{"compound": "HoFe2Ge2", "space_group": "I4/mmm", "method": "DFT-r2SCAN", "remark": "4f moments left out", "max. atomic moment [Bohr magnetons]": 2.76, "spontaneous magnetization [T]": 0.75, "magnitude of the spin polarization at the Fermi level [%]": 4, "FM stabilisation energy against the most favourable competing order [meV per magnetic atom]": 34, "measured": "saturation moment per atom = 1.94 μB (along c, 2 K, SQUID magnetisation at 55 kOe)"}
{"compound": "BaMg2LaNi", "space_group": "P4/mmm", "method": "DFT-HSE06", "remark": "doubtful: it includes the strain energy of another functional's geometry", "E_f [eV/atom]": -0.15}
{"compound": "amorphous Sb39Ag5Se56", "method": "r²SCAN+rVV10", "remark": "a learned potential made the glass", "harmonic phonon specific heat at 500 K [J/(g K)]": 0.254, "harmonic phonon specific heat at 600 K [J/(g K)]": 0.255}
{"compound": "CaTa6C3S6", "space_group": "C2/m", "method": "DFT-r2SCAN", "reflectance at 450 nm [%]": 36, "reflectance at 550 nm [%]": 28, "reflectance at 633 nm [%]": 25, "reflectance at 650 nm [%]": 24}
{"compound": "Cs3Sc(AsO4)2", "space_group": "P-3m1", "method": "DFT-r2SCAN", "electric field gradient Vzz at Sc [×10²¹ V/m²]": 1.91, "asymmetry parameter η of the Sc EFG tensor": 0.00, "Sc quadrupolar coupling constant CQ (absolute value) [MHz]": 10.2, "highest ν_NQR(Sc) [MHz]": 2.18, "electric field gradient Vzz at As [×10²¹ V/m²]": -4.70, "asymmetry parameter η of the As EFG tensor": 0.00}
{"compound": "Ge3Si37C40", "space_group": "Cm", "method": "r²SCAN+rVV10", "E_f [eV/atom]": -0.27}
{"compound": "CaGe(PO4)2", "space_group": "C2/m", "method": "DFT-r2SCAN", "elastic constant C44 [GPa]": 74.3, "elastic constant C55 [GPa]": 55.8, "elastic constant C66 [GPa]": 71.3, "elastic constant C15 [GPa]": -28.4, "elastic constant C25 [GPa]": -22.5, "elastic constant C35 [GPa]": -14.7}
{"compound": "Rb2AcPuO6", "space_group": "Fm-3m", "method": "r²SCAN+U", "dNN(Pu–O) [Å]": 2.01, "dNN(Ac–O) [Å]": 2.47, "dNN(Rb–O) [Å]": 3.17}
{"compound": "Mo4Co3", "space_group": "P6/mmm", "method": "DFT-r2SCAN", "C_abs/V of a small sphere in water (400–700 nm) [μm²/μm³]": 10, "C_abs/V of a small sphere in water (700–1350 nm) [μm²/μm³]": 2.8}
{"compound": "Pd5SnAs", "space_group": "P4/mmm", "method": "DFT-r2SCAN", "remark": "metallic, and in good metals electrons carry most of the heat", "κe (Wiedemann–Franz, 300 K) [W/(m K)]": 33, "ratio of bulk modulus to shear modulus": 3.99, "longitudinal wave speed cL [km/s]": 4.49, "shear-wave speed cs [km/s]": 1.95, "average sound velocity [km/s]": 2.20, "Debye temp. [K]": 258, "κL,min [W/(m K)]": 0.73}
{"compound": "NaYSn2Br8", "space_group": "P2/m", "method": "r²SCAN+rVV10", "dNN(Y–Br) [Å]": 2.78, "dNN(Sn–Br) [Å]": 2.85, "dNN(Na–Br) [Å]": 2.91}
{"compound": "Cu2CdGeS2Se2", "space_group": "Fmm2", "method": "DFT-PBEsol", "calculated minimum direct band gap [eV]": 0.157}
{"compound": "Li2Ge2O5", "space_group": "Imm2", "system": "temperature: 300", "method": "Boltzmann equation in PET-MAD, on a structure that the potential relaxed and DFT didn't", "MLIP-BTE fraction of phonon thermal conductivity arising from intermode tunneling at 300 K [%]": 0.78, "4ph share of the total scattering rate of heat-carrying phonons at 300 K (phonon BTE with an ML potential) [%]": 6.3, "phonon mean-free-path at a normalised accumulated thermal conductivity of 0.5 at 300 K (Peierls–Boltzmann equation, ML interatomic potential) [nm]": 55.2, "lattice thermal conductivity κa at 300 K (Boltzmann transport, ML potential) [W/(m K)]": 52.78, "bb component of the lattice thermal conductivity tensor at 300 K (BTE with MLIP force constants) [W/(m K)]": 11.88, "κL along c at 300 K (MLIP-BTE) [W/(m K)]": 7.80}
{"compound": "BaAgMgCl6", "space_group": "C2", "method": "r²SCAN+rVV10 shifted to the HSE06 gap", "long-wavelength refractive index": 1.89, "optical permittivity ε_opt": 3.57, "n(589 nm)": 1.93, "optical birefringence (λ → ∞)": 0.266, "birefringence at a wavelength of 589 nm": 0.544, "direct absorption onset at α = 1 μm⁻¹ [eV]": 1.67}
{"compound": "Sc2Pt5Ga", "space_group": "Pbam", "method": "DFT-r2SCAN", "C_abs/V of a small sphere in water (400–700 nm) [μm²/μm³]": 10, "C_abs/V of a small sphere in water (700–1350 nm) [μm²/μm³]": 2.9}
{"compound": "ThSiSe", "space_group": "I4/mmm", "system": "+3% shear strain between [110] and [001]", "method": "PET-MAD-S 1.6 (machine-learned potential)", "lowest zone-centre optic mode frequency (negative when imaginary) [cm⁻¹]": -89.89}
{"compound": "BaBOF3", "space_group": "P21/c", "system": "at 600 K", "method": "DFT-r2SCAN", "percentage ratio of third-order to harmonic forces under classical thermal sampling": 19, "4ph percentage of the scattering rate of heat-carrying modes": 25, "off-diagonal contribution to lattice thermal conductivity in percent": 30}
{"compound": "MoMn2Al", "space_group": "Fm-3m", "method": "DFT-r2SCAN", "remark": "doubtful", "lowest zone-centre optic mode frequency (negative when imaginary) [cm⁻¹]": 176.2}
{"compound": "V5Mo4Fe", "space_group": "P4/mmm", "method": "DFT-r2SCAN", "E_f [eV/atom]": -0.11}
{"compound": "KBaI3", "space_group": "Cmcm", "method": "r²SCAN+rVV10", "atomic volume [Å³/atom]": 46.5}
{"compound": "CdSiAsP", "space_group": "Cc", "method": "G0W0 with the Wannier-Mott model (from r²SCAN)", "remark": "with the binding by the Wannier-Mott model", "calculated G0W0+BSE optical gap [eV]": 1.90, "G0W0-BSE energy of the first direct exciton [eV]": 1.90}
{"compound": "Sr2MnRhO6", "space_group": "I4/m", "method": "r²SCAN+U", "calculated bandgap energy [eV]": 0.00}
{"compound": "Sc2AsO2", "space_group": "I4/mmm", "method": "DFT-r2SCAN", "dNN(Sc–O) [Å]": 2.05, "dNN(Sc–As) [Å]": 3.20}
{"compound": "Mo5Pt4", "space_group": "I4/mmm", "method": "DFT-r2SCAN", "imaginary part of the interband dielectric function at 3 eV": 24, "imaginary part of the interband dielectric function at 5 eV": 10}